Simulation summary

Formula	Space group	System	Method	Remark	Static relative permittivity	lab value
Li$_2$SO$_4$·H$_2$O	P2$_1$, No. 4	-	r²SCAN	-	5.2	static permittivity = 6.5 (298 K, component 33)
Ge1 P4 Sn1 Zn2	I$\bar{4}$, No. 82	[100]–[001] shear strain: +2.4%	GGA-PBEsol	doubtful	14.4	-
Al2 Bi1 O6 Sc1	R3, No. 146	-	GGA-PBEsol	-	27.8	-
Ge1 Hg1 Rb2 Se4	I$\bar{4}$2m, No. 121	(100) biaxial strain, ε$_∥$ = -1.5%, ε$_⊥$ = 0	GGA-PBEsol	-	10.2	-
K1 Lu1 O8 W2	C2/c, No. 15	-	r²SCAN	-	13.0	-
Br5 Cd2 K1	P2$_1$/m, No. 11	-	r2SCAN+rVV10	-	8.6	-
Be1 Se2 Zn1	R3m, No. 160	-	r²SCAN	-	8.6	-
orthorhombic BeSiN2	Pna21	-1.6% biaxial strain in the (001) plane	GGA-PBEsol	-	8.5	-
ordered Zn$_{0.5}$Mg$_{0.5}$O	Pmmn, No. 59	-	DFT-LDA	-	15.6	-
C2 Mg1 O6 Sr1	R$\bar{3}$, No. 148	(0001) biaxial strain, ε$_∥$ = +2%, ε$_⊥$ = 0	GGA-PBEsol	-	9.5	-
B3 AlSb	-	-	r2SCAN+rVV10	-	11.3	static permittivity = 12.04
ZrSiO4	I41/amd	+4.5% biaxial strain in the (110) plane	r²SCAN	-	15.1	unstrained ZrSiO4 (zircon, I41/amd): static permittivity = 12 (293 K)
Ba1 F8 La2	C2/m, No. 12	-	r²SCAN	-	20.2	-